Within r²SCAN+U, Co₂IO₆ (P2/m, #10) is found to have a density-of-states mass of conduction electrons of 8.7 mₑ, an effective conduction band density of states (300 K) of 6.5e+20 cm⁻³, an energy difference from the first conduction band to the next with the same spin of 0.31 eV, an effective mass (holes) of 16 mₑ, a hole DOS effective mass of 22 mₑ and a N_v at 300 K of 2.5e+21 cm⁻³.
Mg on Ga's site next to Mg on Ga's site in β-Ga2O3 (C2/m) was studied in HSE06, where its (0/+) donor level above the valence band equals 0.47 eV, its (0/+) donor level below the conduction band equals 3.71 eV, its (-/0) acceptor level above the valence band equals 0.89 eV, its (-/0) acceptor level below the conduction band equals 3.30 eV, its (2-/-) double acceptor level above the valence band equals 1.14 eV and its (2-/-) double acceptor level below the conduction band equals 3.05 eV.
Within r²SCAN, Sr₂MgF₆ (P2₁/c, #14) is found to have a single-crystal elastic constant C11 of 48.5 GPa, a single-crystal elastic constant C12 of 35.4 GPa, a single-crystal elastic constant C13 of 23.5 GPa, a single-crystal elastic constant C22 of 94.7 GPa, a single-crystal elastic constant C23 of 45.5 GPa and a single-crystal elastic constant C33 of 76.7 GPa.
Within r²SCAN, a NiPd₂Zn(112) slab (Fm3̄m, #225) is found to have a vacuum work function of 4.52 eV.
a HgGaAlGeAs₄(100) slab (P4̄2₁m, #113) was studied in r²SCAN, where its surface energy σ equals 0.63 J/m2.
Within r²SCAN+rVV10, Rb₃FeS₃ (P2₁/c, #14) is found to have an E_hull of 0.0 meV atom⁻¹, a cohesive energy per atom of 3.57 eV per atom and a volumetric mass density of 3.28 g/cm³.
Within HSE06, InVSbO6 (C2/c) is found to have a computed E_gap of 2.67 eV.
Within an estimate of Ce³⁺'s light (r²SCAN+U ΔSCF and a learned potential's force constants, scaled to measurement), strontianite (SrCO₃) is found to have an est. Ce(III) 5d-to-4f transition energy in emission of 3.42 eV.